Computed values

formula  space group  system  functional  remark  result  experiment
SrZnC2O6  R-3, no. 148  -  r2SCAN+D3(BJ)-ATM  -  ΔHf -2.04 eV/atom  -
BaCoOsO6  P312, no. 149  at 300 K  r2SCAN+U  -  κ_lat 5.4 W/m·K; isotopically pure lattice thermal conductivity 5.5 W/m·K; phonon thermal conductivity κph in grains of size 100 nm 4.1 W/m·K; lattice thermal diffusivity (D_lat) 2.5 mm²/s; CV/V 2.18 MJ/(m³ K); anharmonic phonon linewidth as a percentage of phonon frequency (weighted by heat capacity) 1.4  -
GaSe  P-6m2, no. 187  I-for-Se substitution, site 2g at 0 0 0.35, in the growth that favours it most  r2SCAN+rVV10 with HSE06 band edges  -  ΔEf(q = +1) with the Fermi energy at the VBM 0.50 eV; ΔEf(q = 0) with the Fermi energy at the VBM 1.76 eV; ΔEf(q = -1) with the Fermi energy at the VBM 3.08 eV  -
zircon-type LuPO4  -  -  BEEF-vdW  -  ΔHf -2.98 eV/atom  formation enthalpy = -3.378 eV/atom (powder, 298.15 K, oxide-melt solution calorimetry)
Fe4(PO4)3  Cc, no. 9  -  HSE06  -  theoretical bandgap energy 1.31 eV  -
Ga2SiS  I-42d, no. 122  -  the study of doping limits (r2SCAN, against HSE06's band edges)  -  n-type Fermi-level limit below EC 0.57 eV; p-type doping limit relative to the valence band maximum 0.47 eV  -
Y2PdPtSb2  Pm, no. 6  -  r²SCAN  -  mean atomic volume 23.7 Å^3/atom  -
Au3AsS3  P-43m  (100) surface  r2SCAN+rVV10  -  surface ionization potential (IP) 5.96 eV  -
Ba5Sr5Bi6  Amm2, no. 38  -  r2SCAN+rVV10  -  total spin magnetic moment with spin-orbit coupling 1.96 μB per formula unit  -
Y6GeP2Se3  P-1, no. 2  neutral antisite P on the Se sublattice (site 2 of 2), 36-atom cell, from the pure elements  SOGGA  doubtful: it includes the strain energy of another functional's geometry  formation energy E_f 0.66 eV  -
K2Na2Sb2F10·3H2O  Cmcm, no. 63  -  r2SCAN shifted to the HSE06 gap  -  refractive index along the a axis at 589 nm 1.55; refractive index along the b axis at 589 nm 1.54; refractive index at 589 nm for light polarized along c 1.52  -
C7H6O2S5  P21  -  r2SCAN+rVV10  -  energy offset between the first and second valence bands 0.00 eV  -
WNb3S7Te  Pm, no. 6  at 4.5 GPa  GFN1-xTB (tight binding)  -  mean atomic volume 15.7 Å^3/atom  -
TiFeNiAl  F-43m, no. 216  +1.5% biaxial strain in the (001) plane  PBEsol  -  lowest optical phonon frequency at Γ (imaginary shown as negative) 210.6 cm-1  -
K2MgH4  I4/mmm, no. 139  -  r²SCAN  -  highest phonon frequency ω_max 1358 cm-1; highest LO phonon frequency at Γ 1249 cm-1; average phonon frequency 534 cm-1; ΘD from the first moment of the phonon DOS 1025 K; largest phonon band gap 181 cm-1; vibrational energy at 0 K 99.4 meV/atom  -
SrMgLi2Ga2  P-3m1, no. 164  -  HSE06  -  theoretical bandgap energy 0.00 eV  -